Simulation summary

Calculations on C14H10N4S4 (space group P-1) (at 1 GPa) with r2SCAN+D3(BJ) yield a volume per atom of 10.3 Å^3/atom.
With CHGNet 0.3.0 (machine-learned potential), we obtain for K1 La1 O6 Sn1 Zr1 (space group I-4) (biaxial ε∥ = +2%, (110) plane) a volume per atom of 14.4 Å^3/atom.
Calculations on CrPd4Au2 (space group P1) with r²SCAN yield a volume per atom of 15.6 Å^3/atom.
Calculations on La2Ni3Ge (space group P-6m2) (+0.5% biaxial strain in the (0001) plane) with r²SCAN yield a volume per atom of 20.2 Å^3/atom.
With GGA-PBEsol, we obtain for Al3 Ga1 N2 P2 (space group Cmm2) a volume per atom of 14.9 Å^3/atom.
Calculations on wurtzite magnesium sulfide with r2SCAN+rVV10 yield a volume per atom of 22.5 Å^3/atom. As measured, MgS (Fm-3m) has a volume of 17.61 Å³/atom (diffraction).
With r2SCAN+rVV10, we obtain for PbTlSeBr (space group R3m) a volume per atom of 32.4 Å^3/atom.
Calculations on LiGe2(AsO4)3 (space group R-3c) with r2SCAN+rVV10 yield a volume per atom of 12.4 Å^3/atom.
With OFR2, we obtain for Al2 Co1 Cu1 Ni1 (space group P3m1) a volume per atom of 12.9 Å^3/atom.
Calculations on D019 WCo3 (space group P63/mmc) (biaxial ε∥ = +1.2%, (0001) plane) with GGA-PBEsol yield a volume per atom of 11.3 Å^3/atom. In experiments on unstrained WCo3 (P63/mmc), the volume is 11.69 Å³/atom (diffraction).
With r²SCAN, we obtain for Hf2 Rh2 Zr7 (space group C2/m) a volume per atom of 21.5 Å^3/atom.
Calculations on Au3 Sn2 Sr1 (space group C2/m) with r²SCAN yield a volume per atom of 23.1 Å^3/atom.
Calculations on Pd1 Si4 Ti2 Zr1 (space group Pm) (biaxial ε∥ = +1.6%, (010) plane) with r²SCAN yield a volume per atom of 15.9 Å^3/atom.
With r²SCAN, we obtain for Au1 Pt1 Sn2 (space group P-3m1) a volume per atom of 21.5 Å^3/atom.
Calculations on Be2 Ta3 (space group P4/mbm) with r²SCAN yield a volume per atom of 14.1 Å^3/atom.
Calculations on HgCdO2 (space group C2/m) with r²SCAN yield a volume per atom of 16.2 Å^3/atom. In experiments on HgCdO2 (C2/m), the volume is 15.04 Å³/atom (diffraction).